First-principles data

Crystal & Space group & Theory & Remark & Longitudinal speed of sound in a polycrystal [km/s] & Transverse speed of sound in a polycrystal [km/s] & Elastic Debye temperature [K] & experiment \\
\hline
triclinic Cd₄At₇Cl & P1, No. 1 & DFT-r2SCAN & - & 1.446 & 0.810 & 75.26 & - \\
Cs2SrCaH6 & Fm-3m & PET-MAD-S 1.6 (machine-learned potential) & - & 3.816 & 2.431 & 287.7 & - \\
cubic Sr₂RuAlO₆ & Fm-3m, No. 225 & MACE-MPA-0 (machine-learned potential) & not the ground state & 6.884 & 3.820 & 556.6 & - \\
C15 ScNi₂ & - & MACE-MPA-0 (machine-learned potential) & - & 5.772 & 3.111 & 432.5 & - \\
orthorhombic ordered Zr₁.₅Ti₀.₅Pd & Amm2, No. 38 & DFT-PBEsol & - & 5.081 & 2.534 & 320.1 & - \\
cubic Ag₃SeH & Pm-3m, No. 221 & PET-MAD-S 1.6 (machine-learned potential) & - & 3.378 & 1.086 & 147.1 & - \\
cubic MgLa₃O & Pm-3m, No. 221 & vdW-DF3-opt2 & - & 4.261 & 2.417 & 268.8 & - \\
rock-salt RbI & Fm-3m & DFT-r2SCAN & - & 2.301 & 1.260 & 113.0 & longitudinal speed of sound 2.24 km/s (298 K), transverse speed of sound 1.198 km/s (298 K), Debye temperature 115 K (calorimetric, fit at T near theta/2) \\
orthorhombic InGa₂Al₃P₆ & Pmm2, No. 25 & DFT-PBEsol & - & 6.460 & 3.632 & 435.5 & - \\
NbVTa2 & Fm-3m & MACE-MPA-0 (machine-learned potential) & - & 4.306 & 1.782 & 233.5 & - \\
cubic ordered Nb₃Te₀.₅Se₀.₅ & Pm-3, No. 200 & DFT-HSE06 & - & 5.735 & 3.219 & 412.0 & - \\
LiHfIrGe & F-43m & MACE-MPA-0 (machine-learned potential) & - & 4.903 & 2.370 & 320.5 & - \\